| crystal | space group | system | measured | theory | calculated band gap [eV] |
|---|---|---|---|---|---|
| tetragonal TaNbSe | P4/nmm, No. 129 | - | - | r2SCAN+rVV10 | 0.00 |
| tetragonal Hf2Ge | I4/mcm, No. 140 | - | band gap 0 eV (metallic, no gap) | DFT-r2SCAN | 0.00 |
| monoclinic TaSCl2 | C2/m, No. 12 | - | - | DFT-HSE06 | 0.35 |
| monoclinic CuIn2Se3I | Cm, No. 8 | - | - | HSE06+D3 | 1.35 |
| monoclinic In2(CN2)3 | C2/m, No. 12 | - | - | DFT-HSE06 | 3.52 |
| monoclinic Ca5MgP4 | Pm, No. 6 | - | - | r2SCAN+rVV10 | 1.81 |
| cubic Cs2KTlF6 | Fm-3m, No. 225 | - | - | DFT-HSE06 | 5.88 |
| monoclinic Rb3LuF6 | P21/c, No. 14 | - | - | DFT-HSE06 | 8.20 |
| cubic LiAl4 | F-43m, No. 216 | - | - | DFT-r2SCAN | 0.00 |
| antifluorite potassium telluride | - | - | - | DD-RSH-CAM with spin-orbit coupling | 3.95 |
| corundum-type indium oxide | R-3c, No. 167 | - | optical gap 3.7 eV (corundum (α)) | DD-r2SCANH with spin-orbit coupling | 3.62 |
| rhombohedral RbLaO2 | R-3m, No. 166 | 7.5 GPa | - | HSE06@PBE | 4.67 |
| tetragonal CuSn3 | P4/mmm, No. 123 | - | - | DFT-r2SCAN | 0.00 |
| hexagonal NbVRuC | P-6m2, No. 187 | - | - | DFT-PBEsol | 0.00 |
| B3 beryllium telluride | - | under uniaxial strain of -1% in the [111] direction | unstrained BeTe (F-43m): band gap 2.8 eV | DFT-PBEsol | 1.70 |
| tetragonal CaB2C2 | I4/mcm, No. 140 | - | - | DFT-HSE06 | 1.00 |
| tetragonal RaTeI | P4bm, No. 100 | - | - | DFT-HSE06 | 1.44 |
| tetragonal Na2BeSi5O12 | I-4, No. 82 | - | - | an optimally tuned hybrid | 8.88 |
| rhombohedral Na2TeBr6 | R-3, No. 148 | - | - | DFT-HSE06 | 3.16 |
| orthorhombic Mg3CdS4 | Cmmm, No. 65 | - | - | evGW0 | 3.11 |
| trigonal lanthanum yttrium oxide (LaYO3) | P3m1, No. 156 | - | - | optB88-vdW | 3.99 |
| KNa2PO4 | I-42m | - | - | DFT-HSE06 | 6.27 |
| cubic germanium monosulfide (GeS) | P213, No. 198 | - | GeS (B16, Pnma): band gap 1.77 eV | DD-r2SCANH with spin-orbit coupling | 2.63 |
| trigonal Nb4CN3 | P-3m1, No. 164 | -1.6% equibiaxial strain in (11-20) | - | DFT (LDA) | 0.00 |